Calculations on Rh2Zn3Sn2 [P63/mmc] with r²SCAN yield a permittivity at 633 nm (ε1) of 0.28 and a permittivity at 633 nm (ε2) of 11.
With HSE06 + spin-orbit coupling, we obtain for electron carriers in Y2Hf2O5S2 [I4/mmm] a highest power factor over relaxation time (with a coefficient of at least 100 microvolt per K, 600 K) of 9.9 ×10¹⁰ W/(m K² s) and a highest power factor over relaxation time (with a coefficient of at least 100 microvolt per K, 900 K) of 18 ×10¹⁰ W/(m K² s).
With PET-OMAD-S (machine-learned potential), we obtain for MgHgO2 [P63/mmc] an elastic constant C11 of 137.7 GPa, an elastic constant C12 of 46.44 GPa, an elastic constant C13 of 56.09 GPa, an elastic constant C33 of 402.5 GPa and an elastic constant C44 of -9.79 GPa.
Calculations on K2UTcO6 [Fm-3m] with r²SCAN yield a nearest neighbours (Tc–O) of 2.01 Å, a nearest neighbours (U–O) of 2.09 Å and a nearest neighbours (K–O) of 2.90 Å.
With PBEsol, we obtain for SnGeSSe [Pmmn] (P = 0.5 GPa) a longest distance from Se to its first shell of neighbours of 2.892 Å and a change in volume of -0.852 %.
With r²SCAN+rVV10, we obtain for a hexagonal Ti2GaC(0001)/monoclinic Ta2O5(110) stack (remark: this method failed a lab check: work of separation) a work of separation of 3.06 J/m².
With r²SCAN with HSE06 band edges, we obtain for Tb on Ba's site in BaMg(CO3)2 [R-3c] (in the growth that favours it most) (remark: further charges may be stable) a formation energy with Fermi level at valence band top (charge +1) of -1.38 eV, a formation energy with Fermi level at valence band top (charge 0) of 3.24 eV, a formation energy with Fermi level at valence band top (charge -1) of 7.95 eV, a formation energy with Fermi level at valence band top (charge -2) of 13.34 eV and a formation energy with Fermi level at valence band top (charge -3) of 18.91 eV.
With PBEsol, we obtain for half-Heusler TiNiGe ([111] axis strained uniaxially by +2.4%) a volume of 14.8 Å³ per atom.
With r²SCAN, we obtain for Ni8GeSi7 [P-1] (at 600 K) a median free path (heat carriers) of 18 nm, a median speed (heat carriers) of 3.8 km/s and a median lifetime (heat carriers) of 4.6 ps.
With r²SCAN, we obtain for LaY2TaO7 [Cmcm] a hole mass (along a) of 0.98 m_e, a hole mass (along c) of 2.6 m_e and a hole mass (along b) of 3.6 m_e.
With r²SCAN with HSE06 band edges, we obtain for Ni2Si on Ga2AsSb(001) (remark: this method failed a lab check: a barrier's change between two contacts on one III–V crystal; this method failed a lab check: a barrier's change between two nitrides or other such compounds on Si or Ge) an electron barrier of 0.19 eV and a hole barrier of 0.22 eV.
With r²SCAN+rVV10, we obtain for Cs3PaSe4 [Cmmm] an energy above hull of 0.0 meV/atom, a cohesive energy of 4.05 eV/atom, a density of 5.07 g/cm³ and a formation energy with spin-orbit coupling of -1.555 eV/atom.
Calculations on Mg6SiO8 [Fm-3m] with HSE06 yield a calculated least direct gap of 6.86 eV and a calculated band gap with spin-orbit coupling of 6.84 eV.
Calculations on Sc3CoIn2 [P4/mmm] (P = 5 GPa) with PBEsol+DMFT yield a calculated band gap of 0.00 eV.
Calculations on B20 iron germanide [P213] with vdW-DF2 yield a spin moment of Fe of 1.67 μB. When FeGe (P213) is measured, the ordered moment is 1 μB (for Fe).
Calculations on Zr3Al2 [P42/mnm] with r²SCAN yield a plasma frequency of 2.67 eV, a rms Fermi velocity of 2.25 ×10⁵ m/s, a resistivity times mean free path of 17.0 ×10⁻¹⁶ Ω m², a lowest plasma frequency of 2.12 eV, a highest plasma frequency of 3.52 eV and a resistivity times mean free path along best axis of 10.7 ×10⁻¹⁶ Ω m².
With SevenNet-l3i5 (machine-learned potential), we obtain for Na3SeO4F [I4/mcm] a formation energy of -1.60 eV per atom.
With PBEsol+DMFT, we obtain for YFe2Si2 [I4/mmm] a largest lasting moment of a d shell in the paramagnet of 0.371 μB, a largest instantaneous moment of a d shell of 1.706 μB and a mass enhancement of the quasiparticles of 1.424.
With r²SCAN+rVV10, we obtain for monolayer GaS on ZrC(100) a unrelaxed work of separation of 0.396 J/m², a spacing of 3.176 Å, a work function of the contact of 4.051 eV and a change of vacuum level on adding the sheet of -0.060 eV.
Calculations on V2SnSb [Pmma] (2/2 SL) with r²SCAN-L yield a density of states within about 0.4 eV of the Fermi level of 0.720 states/eV per atom.
With r²SCAN, we obtain for Ta2CoSi2 [C2/m] an elastic constant (C11) of 380 GPa, an elastic constant (C12) of 180 GPa, an elastic constant (C13) of 129 GPa, an elastic constant (C22) of 336 GPa, an elastic constant (C23) of 158 GPa and an elastic constant (C33) of 424 GPa.
With r²SCAN, we obtain for LaRuPO [P4/nmm] a field gradient Vzz (La) of 1.51 ×10²¹ V/m², a field gradient's asymmetry (La) of 0.00, a quadrupole coupling size (La) of 7.54 MHz, a highest NQR line (La) of 1.62 MHz, a field gradient Vzz (Ru) of 5.12 ×10²¹ V/m² and a field gradient's asymmetry (Ru) of 0.00.
Calculations on Pb on Ti's site in Pb2Ti3O8 [C2/m] (site 4h at 0 0.26 0.5, in the growth that favours it most) with r²SCAN+rVV10 with HSE06 band edges (remark: further charges may be stable) yield a formation energy with Fermi level in mid gap of 1.15 eV.
Calculations on NbRuRhGa [F-43m] with r²SCAN yield an interband ε2 (3 eV) of 41 and an interband ε2 (5 eV) of 13.